Simulation summary

## Y3Mg3Pt2Al (P-62m)
r2SCAN results
bare conduction-electron plasma energy E_p: 3.84 eV
lowest bare plasma energy over all polarisations: 2.66 eV
lowest plasmon energy: 12.74 eV
LSPR quality factor −ε′/ε″ (λ = 633 nm): 0.39
solar absorptance α_s (opaque): 36 %
T_lum (film thickness 10 nm): 26 %

## cubic intermetallic Fe3Ir (Fm-3m), Ir-193 Mossbauer data
r2SCAN results
Ir isomer shift δ (vs. Ir metal): 0.70 mm/s
quadrupolar splitting for Ir: 0.00 mm/s

## monoclinic As1 Co2 Mg1 P1 (Cm)
PBEsol results
remark: doubtful: it relaxed to a cell whose proportions differ from the given one's by over 8%
DOS near E_F (about ±0.4 eV): 0.547 states/eV per atom
energy relative to the ordered I4mm structure: -7.209 meV per atom

## trigonal silver indium gallium oxide (Ag2InGaO4) (P-3m1), temperature: 600 K
r2SCAN results
κ_L: 6.0 W/(m K)
lattice thermal conductivity κ_pure of isotopically pure material: 6.0 W/(m K)
lattice thermal conductivity at a crystallite size of 100 nm: 4.6 W/(m K)
thermal diffusivity due to phonons: 2.1 mm²/s
constant-volume heat capacity: 2.93 MJ/(m³ K)
mode-heat-capacity-weighted average anharmonic linewidth as a percentage of frequency: 5.8

## rhombohedral silver americium sulfide (Ag3AmS3) (R-3)
r2SCAN results
total DOS at the Fermi energy calculated with SOC: 0.59 per eV per atom

## Ru in contact with InAlAs2 (001)
r2SCAN with HSE06 band edges results
remark: this method failed a lab check: a barrier's change between two contacts on one III–V crystal; this method failed a lab check: a barrier's change between two nitrides or other such compounds on Si or Ge
n-type Schottky barrier height: 0.62 eV
p-type Schottky barrier height: 0.74 eV

## orthorhombic potassium gadolinium beryllium sulfide (KGdBeS3) (Cmcm)
r2SCAN results
magnetic moment per atom: 0.00 μB/atom

## trigonal Eu2 H3 I1 (P-3m1)
r2SCAN results
DOS effective mass m_d* of the conduction band: 1.6 mₑ
N_c at 300 K: 4.9e+19 cm⁻³
energy distance to the next-lowest conduction band with the same spin orientation: 0.00 eV
energy separation to the opposite-spin conduction band minimum: 0.60 eV
effective mass of holes: 0.24 mₑ
hole DOS effective mass: 0.27 mₑ

## tetragonal intermetallic YPd5Al2 (I4/mmm), at 10 GPa
BEEF-vdW results
DOS near E_F (about ±0.2 eV): 0.275 states/eV per atom

## orthorhombic intermetallic Ru5GaAl6 (Immm)
r2SCAN results
C_abs/V of a small sphere in water (400–700 nm): 16 μm²/μm³
C_abs/V of a small sphere in water (700–1350 nm): 4.7 μm²/μm³

## rhombohedral barium aluminum iridium oxide (Ba2AlIr3O12) (R-3m)
HSE06 results
theoretical minimum direct band gap: 0.89 eV

## tetragonal cesium niobium oxide (CsNbO3) (P4mm)
r2SCAN results
volume: 18.1 Å³ per atom
observed: CsNbO3 (P21/c): volume 18.67 Å³/atom (diffraction)